Computed values

Task: estimate the PBEsol+SOC result for gamma''-NbNi3.
Answer: calculated band-gap energy 0.00 eV

Task: estimate the HSE06 result for As2 Cs2 Ni1 (Pmma, No. 51).
Answer: calculated band-gap energy 1.63 eV

Q: What does r²SCAN give for Al1 Ga1 In1 N4 Sc1 (Pm, No. 6) (1/1 superlattice) (remark: doubtful: the cells may differ in a second way, such as a distortion that only some of them made, so their differences needn't come from the stated change)?
A: The calculated band-gap energy is 2.10 eV.

Task: estimate the HSE12s result for ordered SnS0.25Se0.75 (C2/m, No. 12) (-1.6% [001] uniaxial strain).
Answer: calculated band-gap energy 0.00 eV
Experiment gives unstrained SnS0.25Se0.75 (alloy, Pnma) a band gap of 0.94 eV (300 K).

Task: estimate the LDA result for AlB3P2As2 (P3m1).
Answer: calculated band-gap energy 0.00 eV

Task: estimate the r²SCAN result for Au5 Mg2 P2 (P4/mmm, No. 123).
Answer: calculated band-gap energy 0.00 eV

Task: estimate the r²SCAN result for SrGaO2Cl (C2/m).
Answer: calculated band-gap energy 4.12 eV

Q: What does HSE06 give for As1 Hf1 Nb1 P1 (P-6m2, No. 187) (fixed HfZrAsP cell)?
A: The calculated band-gap energy is 0.00 eV.

Q: What does G0W0 with spin-orbit coupling give for Ca1 Cd1 K2 Sb2 (Pmc21, No. 26)?
A: The calculated band-gap energy is 1.10 eV.

Q: What does HSE06 give for C11H17N3O4S (P-1, No. 2)?
A: The calculated band-gap energy is 3.41 eV.

Q: What does DD-RSH-CAM with spin-orbit coupling give for Al2 Be3 Cd1 Cu2 Hg2 Te10 (C2, No. 5)?
A: The calculated band-gap energy is 1.95 eV.

Q: What does HSE06 give for Ca1 P1 (P-6m2, No. 187)?
A: The calculated band-gap energy is 0.95 eV.

Q: What does r²SCAN give for Ni2 Rh7 Sr3 (R-3m, No. 166)?
A: The calculated band-gap energy is 0.00 eV.

Q: What does HSE06 give for Ba2 Cr1 O6 Os1 (Fm-3m, No. 225)?
A: The calculated band-gap energy is 2.29 eV.

Q: What does r²SCAN give for Sr3PdAg (P21/c)?
A: The calculated band-gap energy is 0.00 eV.

Q: What does HSE06 give for Ce1 Cl6 Cs1 Li1 (P-31c, No. 163)?
A: The calculated band-gap energy is 3.29 eV.

Task: estimate the r²SCAN result for Ag1 Gd1 Pd2 (P4/mmm, No. 123).
Answer: calculated band-gap energy 0.00 eV

Q: What does PBEsol+SOC give for Co1 Si1 (Pnma, No. 62)?
A: The calculated band-gap energy is 0.00 eV.

Task: estimate the HISS result for Al2 Ba1 Rh3 (P6/mmm, No. 191) (fixed BaRh3Sn2 cell).
Answer: calculated band-gap energy 0.00 eV

Q: What does r²SCAN give for Zr4B2SbS (P-6m2)?
A: The calculated band-gap energy is 0.00 eV.

Task: estimate the PBEsol+SOC result for the (001) surface of In1 Mo1 O4 (P21/c, No. 14) (t_film = 3.6 Å).
Answer: calculated band-gap energy 0.40 eV

Task: estimate the HSE06 result for F6 Pd1 Tc1 (R-3, No. 148).
Answer: calculated band-gap energy 3.38 eV

Task: estimate the HSE06 result for kawazulite (Bi2Te2Se).
Answer: calculated band-gap energy 0.71 eV
Experiment gives Bi2Te2Se (R-3m) a band gap of 0.3 eV (n-type).

Task: estimate the HSE06+D3 result for B1 Cl1 S13 Ti6 (R3, No. 146).
Answer: calculated band-gap energy 1.28 eV